| formula | space group | system | observed | method | remark | result |
|---|---|---|---|---|---|---|
| hexagonal InNi3 | P63/mmc, no. 194 | - | - | HISS | - | magnetization M 0.56 μB/atom |
| monoclinic MnAgBr4 | C2/m, no. 12 | - | - | r²SCAN+U+rVV10 | - | E_exf 13.8 meV/Å²; energy cost per atom of exfoliating a layer 61 meV atom⁻¹; monolayer density of states at the Fermi level 0.48 per eV per atom; monolayer work function 6.70 eV |
| Mn2Al | Cmcm | - | - | r2SCAN | - | shortest Mn–Mn distance 2.69 Å; shortest Mn–Al bond length 2.70 Å |
| orthorhombic BiBaO2Cl | Cmcm, no. 63 | - | - | r2SCAN | - | principal EFG component Vzz at the Cl site -0.58 ×10²¹ V/m²; Cl quadrupolar asymmetry parameter ηQ 0.67; unsigned quadrupole coupling constant (QCC) of Cl 1.16 MHz; maximum chlorine nuclear quadrupole resonance (NQR) frequency 0.619 MHz |
| orthorhombic InAgTeSe | I212121, no. 24 | - | - | r²SCAN+rVV10 | - | dω_max/dP 6.2 cm-1/GPa; mode Grüneisen parameter γ(ω_max) 1.50; minimum of −∂ln ωi/∂ln V over modes with ωi ≥ 50 cm-1 -1.1; bulk modulus 48 GPa |
| rhombohedral Al3MoY2 | R-3m, no. 166 | - | - | PBEsol | - | ρ(300 K) 60.0 μΩ·cm |
| a-Zn19.5Ge8.8Hf6.8Sn4.8O60.2 | - | - | - | r²SCAN+rVV10 | a learned potential made the glass | mass density 6.336 g/cm^3; Young's modulus E 106.719 GPa; mean coordination of the cations 4.959; mean bond length 1.992 Å; formation energy -2.093 eV/atom |
| monoclinic BiGaCa2As | P21/m, no. 11 | - | - | r²SCAN+rVV10 | - | atomic volume 28.3 Å³/atom |
| orthorhombic ZnCd3O4 | Pmn21, no. 31 | Cd-site vacancy (V_Cd), 2a position (0, 0.16, 0), optimal growth conditions for forming this defect | - | r²SCAN with HSE06 band edges | further charges may be stable | defect formation energy of the +2 charge state for EF at the valence band edge 3.10 eV; defect formation energy of the +1 charge state for EF at the valence band edge 3.90 eV; defect formation energy of the 0 charge state for EF at the valence band edge 4.88 eV; defect formation energy of the -1 charge state for EF at the valence band edge 4.96 eV; defect formation energy of the -2 charge state for EF at the valence band edge 5.87 eV |
| tetragonal LiAgBa2Te2F2 | P-4m2, no. 115 | - | - | r2SCAN | - | mh* (harmonic average over directions) 0.572 m_0 |
| rhombohedral SnIn22ZnO32(10-11) slab | R3m, no. 160 | - | - | r²SCAN+rVV10 | - | surface energy per unit area 0.68 J/m² |
| K2AgSbS4 | Pnn2 | - | - | r²SCAN+rVV10 | - | ΔE_hull 2 meV atom⁻¹; crystal binding energy relative to isolated atoms 3.30 eV/atom; ρ 3.44 g/cm^3; ΔHf (incl. SOC) -0.779 eV/atom |
| monoclinic Ge2As3P | Cm, no. 8 | temperature: 300 | - | Boltzmann equation in PET-MAD, on a structure that the potential relaxed and DFT didn't | - | average phonon thermal conductivity at room temperature from Boltzmann transport with an ML potential 9.87 W/(m K); κL along the highest-κL direction (BTE, MLIP, 300 K) 14.55 W/(m K); smallest principal value of the MLIP-based BTE lattice thermal conductivity tensor at room temperature 1.46 W/(m K); κL,max/κL,min at room temperature (MLIP, BTE) 9.96; orientation-averaged phonon thermal conductivity at room temperature excluding phonon-isotope scattering (BTE with MLIP force constants) 10.01 W/(m K); mean relative phonon linewidth at room temperature (BTE, machine-learning potential) 0.87 % |
| trigonal GaPSiSe | P3m1, no. 156 | - | - | r²SCAN+D3(BJ) | - | ΔHf -0.38 eV/atom |
| hcp Mg | P63/mmc | - | C33 = 61.7 GPa (hexagonal, single crystal, 293 K, ultrasonic), C44 = 16.8 GPa (hexagonal, single crystal), C66 = 16.8 GPa (hcp, single crystal, from (c11-c12)/2) | B3LYP | - | C33 66.0 GPa; C44 21.1 GPa; C66 18.1 GPa |
| monoclinic Ag2Y2SeS3 | Cm, no. 8 | - | - | r2SCAN | signs depend on the cell's orientation | second-order non-linear optical coefficient d33 -8.48 pm/V; second-order non-linear optical coefficient d13 5.99 pm/V; second-order non-linear optical coefficient d11 -5.22 pm/V; second-order non-linear optical coefficient d12 -2.52 pm/V; second-order non-linear optical coefficient d32 -2.38 pm/V; second-order non-linear optical coefficient d31 1.41 pm/V |
| Mg2SnSiP4 | I-4 | As on Si's site | - | r²SCAN with HSE06 band edges | - | unpaired-spin count for q = +1 0.00; unpaired-spin count for q = 0 1; unpaired-spin count for q = -1 0.00 |
| tetragonal Pu5Si3 | I4/mcm, no. 140 | - | - | r2SCAN | - | N(EF) 1.06 per eV per atom |
| CaMg7Si8O24 | P1 | - | - | r2SCAN | - | ΔE_hull 11 meV atom⁻¹; crystal binding energy relative to isolated atoms 6.08 eV/atom; ρ 3.19 g/cm^3 |
| ErPt2Si2 | I4/mmm | - | - | r2SCAN | - | Si quadrupolar asymmetry parameter ηQ 0.00 |
| monoclinic Bi3AcS6 | P21/m, no. 11 | substitutional Mg on the Ac site (Mg_Ac) | - | r²SCAN+rVV10 with HSE06 band edges | - | ZPL position for electron capture by a center of charge 0 1.75 eV; relaxation energy for electron capture in charge state 0 0.71 eV; ⟨ħω⟩ (e⁻ capture, initial q = 0) 22 meV; classical barrier for electron capture by multiphonon emission at a center of charge 0 0.38 eV; luminescence peak if a centre of charge 0 captures an electron radiatively 1.04 eV; luminescence band width at room temperature for capture of an electron by the defect with charge 0 0.47 eV |
| Ga0.9375In0.0625P/Al0.0625Ga0.9375As0.3125P0.6875, coherently strained to (001)-oriented In0.125Ga0.875P | - | - | - | HSE06 with spin–orbit coupling | - | electron barrier from Ga0.9375In0.0625P into Al0.0625Ga0.9375As0.3125P0.6875 0.071 eV; hole barrier from Ga0.9375In0.0625P into Al0.0625Ga0.9375As0.3125P0.6875 -0.147 eV; theoretical band gap Eg of Ga0.9375In0.0625P 2.136 eV; theoretical band gap Eg of Al0.0625Ga0.9375As0.3125P0.6875 2.061 eV |
| rhombohedral HoRbO2 | R-3m, no. 166 | temperature: 300 K | - | r2SCAN | - | median speed of the phonons responsible for heat conduction along the easiest heat-flow direction 1.9 km s⁻¹; median lifetime of heat-carrying phonons along the direction of highest thermal conductivity 8.7 ps |
| V2O5 | C2/m | - | V2O5 (orthorhombic layered (Pmmn)): optical gap = 2.38 eV (optical reflectance) | r²SCAN with spin–orbit coupling | - | r2SCAN gap with SOC 2.04 eV |